Computed values

According to PBEsol, triclinic ordered In0.5Al0.5S (space group P-1) has a K0 of 24 GPa.
According to r2SCAN+U, orthorhombic V4HfO6 (space group Pnma) has a K0 of 165 GPa.
At the r2SCAN level, cubic WGe (space group P2_13) shows a K0 of 224 GPa.
According to r2SCAN, Y4Ge3 (space group I-43d) has a K0 of 71 GPa.
At the r2SCAN level, orthorhombic MnCaN2 (space group Fdd2) shows a K0 of 111 GPa.
According to PET-OMAD-S (machine-learned potential), monoclinic Zn2CdMgTe2Se2 (space group C2) has a K0 of 48 GPa.
According to r2SCAN, rhombohedral Fe3CrTa2 (space group R-3m) has a K0 of 199 GPa.
At the r2SCAN+rVV10 level, tetragonal BeCd4S5 (space group I-4) shows a K0 of 69 GPa.
At the r2SCAN level, triclinic TcZr15O32 (space group P1) shows a K0 of 206 GPa.
According to revTPSS, mullite-type Mn2BiO5 has a K0 of 151 GPa. Experimentally, it has a bulk modulus of 138 GPa (synchrotron powder XRD in diamond anvil cell).
At the r2SCAN level, trigonal Sn2CuCoZr2 (space group P3m1) shows a K0 of 115 GPa.
At the r2SCAN level, FeCoRh2 (space group P4/mmm) shows a K0 of 215 GPa.
According to r2SCAN+rVV10, tetragonal ZrY4Sb5 (space group I4/m) has a K0 of 72 GPa.
According to r2SCAN+U, monoclinic MnCoSeO6 (space group C2/c) has a K0 of 180 GPa.
At the PET-OMat-S+D3(BJ) (machine-learned potential) level, Sr4TeS3 (space group Pm-3m) shows a K0 of 46 GPa.
At the rVV10 level, triclinic NO2 (space group P-1) (at 4.5 GPa) shows a K0 of 41 GPa. When NO2 (ionic nitrosonium nitrate) is measured, the bulk modulus is 45 GPa (zero-pressure value from equation of state).
At the r2SCAN+rVV10 level, monoclinic La3Te2S (space group C2/m) shows a K0 of 66 GPa.
According to r2SCAN+rVV10, monoclinic BaO2H2 (space group P2_1/c) has a K0 of 52 GPa.
At the r2SCAN+rVV10 level, Sr3Ga2O6 (space group R-3) shows a K0 of 101 GPa.
According to r2SCAN, tetragonal Pd2GdGe2 (space group I4/mmm) has a K0 of 122 GPa.
According to PBEsol, orthorhombic HgCs2Br (space group Cmcm) has a K0 of 8 GPa.
At the r2SCAN+U level, monoclinic Mo5UO16 shows a K0 of 125 GPa.
According to r2SCAN+rVV10, rhombohedral CdTh5As4 (space group R-3m) has a K0 of 95 GPa.
At the r2SCAN+rVV10 level, cubic Sc3YO6 (space group Ia-3) shows a K0 of 178 GPa.
According to r2SCAN, monoclinic Mo3Ho2Si4 (space group P2_1/c) has a K0 of 168 GPa.
At the r2SCAN level, Sr2PdPtN2 (space group Pmmm) shows a K0 of 101 GPa.
At the r2SCAN level, trigonal Ga3AuSc2 (space group P3m1) shows a K0 of 96 GPa.
According to MACE-MPA-0 (machine-learned potential), K2NiCl5 (space group I4mm) (on the lattice of Rb2NiCl5) has a K0 of 10 GPa.
At the r2SCAN level, tetragonal Au4Mn3 (space group I4/mmm) shows a K0 of 119 GPa.
At the r2SCAN+rVV10 level, trigonal MoWTeSe2S (space group P3m1) shows a K0 of 51 GPa.
At the r2SCAN+U level, orthorhombic CeCsCl3 (space group Pnma) shows a K0 of 21 GPa.
According to r2SCAN, Ca2SnGe (space group P21/m) has a K0 of 46 GPa.